Calculated properties

Crystal  Symmetry  Theory  Theoretical minimum direct band gap [eV]  lab value
tetragonal MgMoO4  I41/amd, tetragonal  DD-r²SCANH  6.564  MgMoO4 (C2/m): band gap 4.97 eV (single crystal, optical absorption edge)